intermetallic MnPtFeSn in F-43m, at 4 GPa
functional: r2SCAN
total magnetic moment per atom: 1.34 μ_B/atom

Mg8Cd7Zn16SnTe32 in P-42m
functional: HSEsol
total magnetic moment per atom: 0.00 μ_B/atom

Sn12PoS23 in P1
functional: HSE06+D3
total magnetic moment per atom: 0.00 μ_B/atom

Co2Sb2Se5 in Pmc2_1
functional: r2SCAN+rVV10
total magnetic moment per atom: 0.00 μ_B/atom

Tc2Cl8F in C2/m
functional: r2SCAN+rVV10
total magnetic moment per atom: 0.00 μ_B/atom

manganese chromium aluminum sulfide Mn2Cr3AlS8 in R-3m
functional: r2SCAN+rVV10
total magnetic moment per atom: 0.07 μ_B/atom

ordered K0.5Na0.5O3 in P-1
functional: r2SCAN
total magnetic moment per atom: 0.00 μ_B/atom

iron gallium oxide FeGaO3 in P6_3/mmc, spins up-down-up-down
functional: PBEsol
total magnetic moment per atom: 0.00 μ_B/atom
expt.: FeGaO3 (orthorhombic Pc2_1n, Pna21): saturation moment per atom 0.09 μB (ceramic, 5 K, vibrating sample magnetometry)

NaSi3As3 in Pbam
functional: r2SCAN+rVV10
total magnetic moment per atom: 0.00 μ_B/atom

Y4CoAg3 in P4/mmm
functional: r2SCAN
total magnetic moment per atom: 0.12 μ_B/atom

TlCuO in C2/c
functional: r2SCANh
total magnetic moment per atom: 0.00 μ_B/atom

intermetallic ZrTi2Bi in Cmcm
functional: r2SCAN
total magnetic moment per atom: 0.00 μ_B/atom